| Formula | Symmetry | System | measured | Method | Remark | Result |
|---|---|---|---|---|---|---|
| Ti4O5 | I4/m | -1% biaxial strain in the (001) plane | - | PBEsol+DMFT | - | Sommerfeld constant 11.745 mJ/(mol K²) |
| Al6ZnLa | P4/mmm, tetragonal | - | - | r2SCAN | - | ΔE_hull 76 meV atom⁻¹; cohesive energy Ec 3.59 eV per atom; DOS at EF 0.26 per eV per atom; unenhanced Sommerfeld coefficient γ 4.96 mJ/(mol K²); theoretical density 3.79 g/cm^3 |
| RuB2 | Pmmn, orthorhombic | - | band gap 0 eV (a metal, no gap), Sommerfeld coefficient 1.65 mJ/(mol K²) (from 0.085 to 3 K, from the heat capacity, on a polycrystal) | r²SCAN+DMFT at 600 K with a fixed double counting, paramagnetic | - | gap in the paramagnetic DMFT spectral function 0.0 eV; DFT+DMFT mass enhancement factor 1.07; Sommerfeld coefficient γ per formula unit from DMFT 1.3 mJ/(mol K²); equal-time local moment from DMFT 1.49 Bohr magnetons; DMFT local moment m_loc on long timescales 0.00 Bohr magnetons |
| Au2Ag | I4/mmm, tetragonal | - | - | r2SCAN | - | ΔE_hull 10 meV atom⁻¹; cohesive energy Ec 3.29 eV per atom; DOS at EF 0.26 per eV per atom; unenhanced Sommerfeld coefficient γ 1.83 mJ/(mol K²); theoretical density 15.95 g/cm^3; formation energy with SOC -0.053 eV per atom |
| CuHfSi2 | P4/nmm, tetragonal | - | - | r2SCAN | - | isochoric heat capacity CV at T = 50 K 17.6 J/(mol K); isochoric heat capacity CV at T = 100 K 48.8 J/(mol K); isochoric heat capacity CV at T = 200 K 79.6 J/(mol K); isochoric heat capacity CV at T = 298 K 89.6 J/(mol K); isochoric heat capacity CV at T = 600 K 97.2 J/(mol K); isochoric heat capacity CV at T = 1000 K 98.8 J/(mol K) |
| Tl4LaCa3 | R-3m, rhombohedral | - | - | r2SCAN | - | ΔE_hull 1 meV atom⁻¹; cohesive energy Ec 2.85 eV per atom; DOS at EF 0.63 per eV per atom; unenhanced Sommerfeld coefficient γ 11.92 mJ/(mol K²); theoretical density 7.56 g/cm^3; formation energy with SOC -0.595 eV per atom |
| Ni2Co | P21/m, monoclinic | - | - | r2SCAN | - | ΔE_hull 26 meV atom⁻¹; cohesive energy Ec 4.67 eV per atom; DOS at EF 1.07 per eV per atom; unenhanced Sommerfeld coefficient γ 7.56 mJ/(mol K²); theoretical density 9.24 g/cm^3 |
| Sr2P2Se6 | P21/c | - | - | r²SCAN+rVV10 | - | entropy of lattice vibrations at 50 K 55 J/(mol K); entropy of lattice vibrations at 100 K 146 J/(mol K); entropy of lattice vibrations at 200 K 277 J/(mol K); entropy of lattice vibrations at 298 K 365 J/(mol K); entropy of lattice vibrations at 600 K 531 J/(mol K); entropy of lattice vibrations at 1000 K 656 J/(mol K) |
| amorphous 52.4Al2O3–38.1Y2O3–9.5ZrO2 (mol%) | - | - | - | r²SCAN+rVV10 | a learned potential made the glass | S_vib at T = 300 K 2.03 k_B per atom; energy of zero-point motion 77.2 meV atom⁻¹ |
| Fe2Ti3N2 | I4/mmm, tetragonal | double counting: fixed, bands: r2scan, kelvin: 600 | - | r²SCAN+DMFT at 600 K with a fixed double counting | - | share of the density of states projected onto magnetic ions at the poorer gap edge in dynamical mean-field theory (0 if there is no gap or a wide band sets it) 0.00 %; electronic heat capacity coefficient by DMFT 8.4 mJ/(mol K²) |
| MoCrSiO6 | P42nm, tetragonal | - | - | r²SCAN+U | - | isochoric heat capacity CV at T = 50 K 7.2 J/(mol K); isochoric heat capacity CV at T = 100 K 36.0 J/(mol K); isochoric heat capacity CV at T = 200 K 103.5 J/(mol K); isochoric heat capacity CV at T = 298 K 148.5 J/(mol K); isochoric heat capacity CV at T = 600 K 199.8 J/(mol K); isochoric heat capacity CV at T = 1000 K 215.1 J/(mol K) |
| Ba3SSe2 | Immm, orthorhombic | - | - | r2SCAN | - | min. optical phonon freq. at Γ (imag. as negative) 68.16 cm-1; orientation-averaged linear thermal expansion coefficient αL(300 K) 13.03 ppm/°C; overall Grueneisen parameter (T = 300 K) 1.395; Cp(300 K) 148.38 J/(mol K); entropy at 298.15 K 262.86 J/(mol K) |